{"formula": "ordered Y2Si1.5Ge1.5", "sg": "Cm", "xc": "WC", "computed E_gap [eV]": 0.00}
{"formula": "B6O", "sg": "R-3m", "xc": "vdW-DF-cx", "bulk modulus K [GPa]": 227, "experimental value": "bulk modulus 230 GPa (polycrystal)"}
{"formula": "a-In0.39Sn0.39Ga0.22O1.7", "xc": "r2SCAN+rVV10", "remark": "a learned potential made the glass; this method failed its lab check; its conductivities tend to be low", "κAF(100 K) [W/(m K)]": 0.451, "κAF(150 K) [W/(m K)]": 0.594, "κAF(200 K) [W/(m K)]": 0.692, "κAF(250 K) [W/(m K)]": 0.760, "κAF(400 K) [W/(m K)]": 0.867, "κAF(500 K) [W/(m K)]": 0.899}
{"formula": "Ba2YbWO6", "sg": "P-1", "xc": "r2SCAN+U", "atomic volume [Å³ per atom]": 14.7}
{"formula": "ScGaAlN3", "sg": "I4mm", "case": "P = 16 GPa", "xc": "r2SCAN", "atomic volume [Å³ per atom]": 9.3}
{"formula": "(10-14)-oriented La2TiNbO3N3 surface", "sg": "R3", "xc": "r2SCAN", "surface energy [J/m2]": 1.44}
{"formula": "La4GeSbTe2", "sg": "P2/m", "xc": "r2SCAN+rVV10", "optical absorption per unit volume of a small spherical particle in water between 400 and 700 nm [μm²/μm³]": 12, "optical absorption per unit volume of a small spherical particle in water between 700 and 1350 nm [μm²/μm³]": 5.2}
{"formula": "a-In0.42Zn0.33Sn0.25O1.46", "xc": "r2SCAN+rVV10", "remark": "a learned potential made the glass; this method failed its lab check; its conductivities tend to be low", "κAF(600 K) [W/(m K)]": 0.903}